LaRhGe [I4$_1$md, #109] by DFT (PBEsol) (remark: without LO-TO splitting) → highest Γ-point phonon frequency 263 cm-1
Ag(XeF$_2$)$_2$(PF$_6$) [I4/mcm, #140] by r2SCAN+rVV10 (remark: without LO-TO splitting) → highest Γ-point phonon frequency 822 cm-1
Mo$_2$AlRh [Pmm2, #25] by DFT (PBEsol) (remark: without LO-TO splitting) → highest Γ-point phonon frequency 348 cm-1
W$_3$Ir [Pm$\bar{3}$n, #223] by DFT-LDA (remark: without LO-TO splitting) → highest Γ-point phonon frequency 264 cm-1
In$_2$ZrC [P6$_3$/mmc, #194] by DFT (PBEsol) (remark: without LO-TO splitting) → highest Γ-point phonon frequency 402 cm-1
La$_2$Ti$_2$O$_5$Se$_2$ [C2/m, #12] by r2SCAN meta-GGA (remark: without LO-TO splitting) → highest Γ-point phonon frequency 867 cm-1
Sr$_3$CuAg$_2$As$_3$ [R32, #155], -3% biaxial strain in the (10-10) plane, other dimensions held by DFT (PBEsol) (remark: without LO-TO splitting) → highest Γ-point phonon frequency 250 cm-1
Ca$_2$YVO$_6$ [P2$_1$/c, #14] by r2SCAN meta-GGA (remark: without LO-TO splitting) → highest Γ-point phonon frequency 759 cm-1
MnAlGe [Pnma, #62] by PET-OMat-S (machine-learned potential) (remark: without LO-TO splitting) → highest Γ-point phonon frequency 414 cm-1
ZnAt$_2$ [P$\bar{3}$m1, #164] by DFT-LDA (remark: without LO-TO splitting) → highest Γ-point phonon frequency 152 cm-1
Pb$_3$CdSe$_2$Te$_2$ [R3m, #160] by PET-MAD-S 1.6 (machine-learned potential) (remark: without LO-TO splitting) → highest Γ-point phonon frequency 171 cm-1
Co8RuS8 [Fm-3m] by r2SCAN meta-GGA (remark: without LO-TO splitting) → highest Γ-point phonon frequency 470 cm-1
In$_2$Te$_3$ [Cm, #8] by r2SCAN+rVV10 (remark: has imaginary modes; without LO-TO splitting) → highest Γ-point phonon frequency 188 cm-1
SrPdO(AsO$_4$) [C2/c, #15] by r2SCAN meta-GGA (remark: has imaginary modes; without LO-TO splitting) → highest Γ-point phonon frequency 833 cm-1
Na$_5$P$_3$O$_{10}$ [C2/c, #15] by r2SCAN meta-GGA (remark: without LO-TO splitting) → highest Γ-point phonon frequency 1237 cm-1
B19 TiAu, +0.5% biaxial strain in the (001) plane by r2SCAN meta-GGA (remark: without LO-TO splitting) → highest Γ-point phonon frequency 209 cm-1
SrAuO$_2$ [C2/m, #12] by r2SCAN meta-GGA (remark: without LO-TO splitting) → highest Γ-point phonon frequency 588 cm-1
delafossite CuAlO$_2$ [R$\bar{3}$m, #166], +3% biaxial strain in the (10-10) plane, other dimensions held by r2SCAN meta-GGA (remark: without LO-TO splitting) → highest Γ-point phonon frequency 702 cm-1; vs experimental value: unstrained CuAlO2 (rhombohedral delafossite, R-3m): highest zone-centre phonon = 767.2 cm⁻¹ (Raman spectroscopy)
CH3NH3F [R3m] by r2SCAN+rVV10 (remark: without LO-TO splitting) → highest Γ-point phonon frequency 3125 cm-1
MgPtCuPb [F-43m] by PET-OMAD-S (machine-learned potential) (remark: without LO-TO splitting) → highest Γ-point phonon frequency 219 cm-1
B$_2$CSe [I$\bar{4}$2d, #122] by DFT-LDA (remark: without LO-TO splitting) → highest Γ-point phonon frequency 996 cm-1
MoPt$_2$Zn [P4/mmm, #123], on the lattice of MoRh2Zn by r2SCAN meta-GGA (remark: without LO-TO splitting) → highest Γ-point phonon frequency 253 cm-1
YTa2Rh3 [P4/mmm] by PET-OMat-S (machine-learned potential) (remark: without LO-TO splitting) → highest Γ-point phonon frequency 153 cm-1
K$_6$AgAuO$_2$ [P$\bar{6}$m2, #187] by AM05 (remark: without LO-TO splitting) → highest Γ-point phonon frequency 377 cm-1